Crystal, Symmetry, Case, Method, Remark, Result, observed
CdMgSSe, Pmn21, "(100)-oriented surface, thickness t = 8.3 Å", r²SCAN+rVV10, -, surface EA 3.7 eV, -
MgCaRb2Sb2, P-4m2, in the Rb2CaMgBi2 lattice, HSE06, -, calculated band gap 1.6 eV, -
PbPd2Y2, P4/mbm, -, r2SCAN, -, bare Drude plasma energy 4.28 eV; lowest principal unscreened plasma frequency 3.53 eV; opaque-surface solar absorptance α_sol 42 %; daylight transmittance of a 10 nm film 25 %; mean imaginary part of the interband dielectric function from 800 to 2500 nm 33, -
NiMnTaO6, P42nm, -, r²SCAN+U, -, size of the spin moment per nickel atom with spin-orbit interaction included 1.17 μ_B; size of the spin moment per manganese atom with spin-orbit interaction included 2.65 μ_B; total spin moment (SOC included) 4.00 μB per formula unit, -
PtZrGe, Pnma, (112)-oriented surface, r2SCAN, -, surface formation energy 1.8 J/m², -
Hf4CN3, Pmmm, -, PBEsol, -, elastic Debye temperature θD 534.2 K, -
Cs2Ge3I8, C2/m, -, r²SCAN+rVV10, -, mean Bader charge on cesium atoms 0.83 e; mean Bader charge on germanium atoms 0.78 e; mean Bader charge on iodine atoms -0.50 e, -
Y5ZnIn4, P4/mmm, -, r2SCAN, -, calculated band gap 0.0 eV, -
InNb4B2S, P-6m2, -, r2SCAN, "metallic, and in good metals electrons carry most of the heat", K/G 1.48; compressional wave velocity 6.57 km s⁻¹; shear wave velocity 3.92 km s⁻¹; vm 4.34 km s⁻¹; TD 519 K; minimum phonon thermal conductivity 1.3 W/mK, -
KCrBrCl2, P4/mmm, -, r²SCAN+U+rVV10, -, electronic DOS at the Fermi energy 0.16 per eV per atom, -
SnHf2Sb3, P-4m2, ε_biax = +1.5% in the (100) plane, PET-OMAD-S (machine-learned potential), -, lowest optical-branch frequency at the BZ center (negative for an imaginary mode) 63.40 1/cm, -
LiPtIn4, I4/mcm, -, r²SCAN+rVV10, -, net magnetic moment μ 0.0 μ_B/atom, -
NpPdKTe3, P21/m, -, r²SCAN+rVV10, -, magnitude of e²qQ/h at the Pd site 158 MHz; highest nuclear quadrupole resonance frequency of palladium 41.8 MHz, -
Ir2RhHf3, P4/mmm, -, r2SCAN, -, bare Drude plasma energy 6.28 eV; lowest principal unscreened plasma frequency 4.57 eV; lowest volume plasmon energy Ep 15.94 eV; plasmonic FOM (−Re ε/Im ε) at 633 nm 0.46; opaque-surface solar absorptance α_sol 39 %; daylight transmittance of a 10 nm film 41 %, -
IrCoF6, R-3, -, r²SCAN+U, -, average on-site force constant of Co 196 N/m; average on-site force constant of Ir 785 N/m; average on-site force constant of F 156 N/m, -
alpha-BaZrP2O8, C2/m, -, r2SCAN, -, volume 15 Å³/atom, -
4H-aluminium nitride, -, "nitrogen vacancy, at (0, 0, 0.31), Wyckoff 2a", DD-RSH-CAM, -, (1−/0) defect level below the bottom of the conduction band 0.99 eV; (2−/1−) defect level above the top of the valence band 6.17 eV; (2−/1−) defect level below the bottom of the conduction band 0.16 eV, -
Pd4MgLa2Si3, P-4m2, -, r2SCAN, -, mean Bader charge on lanthanum atoms 1.57 e; mean Bader charge on magnesium atoms 1.52 e; mean Bader charge on palladium atoms -1.14 e; mean Bader charge on silicon atoms -0.04 e, -
InCa3N3, P63/m, "neutral calcium vacancy, 28-atom simulation cell, with respect to the elemental phases", PBEsol, doubtful: the cell isn't fully relaxed, ΔEf 4.6 eV, -
PaYSr2N4, P2/m, -, r²SCAN shifted to the HSE06 gap, -, n(589 nm) at 7° from c 2.73; refractive index at 589 nm nearly normal to the bc plane 2.89; refractive index along the b axis at 589 nm 2.96, -
NbInSrBaO6, F-43m, -, HSE06, -, calculated band gap 5.2 eV, -
WC-type niobium mononitride, P-6m2, -, r2SCAN, -, shear modulus G 225 GPa; E 551 GPa, "NbN (hexagonal epsilon-NbN, P63/mmc): shear modulus 200.5 GPa (ceramic, 300 K, ultrasonic interferometry); NbN (phase not stated): Young's modulus 493 GPa"
C28H28CuN14, P-1, "(111)-oriented surface, H-terminated, with N (out of C2HN2), C, H (out of CH), C, HN2, C (out of CH), CHN, H, H, H, C2HN (out of C2HN2), CH, CH3 and C2H2 beneath, from the bulk band edges", r²SCAN+rVV10, -, surface EA 3.9 eV, -
orthorhombic Sb2S3 (100) covered by half-Heusler YPtSb (110), -, -, r²SCAN+rVV10 with HSE06 band edges, -, ΔEv (YPtSb relative to Sb2S3) 1.41 eV; ΔEc (YPtSb relative to Sb2S3) 0.26 eV, -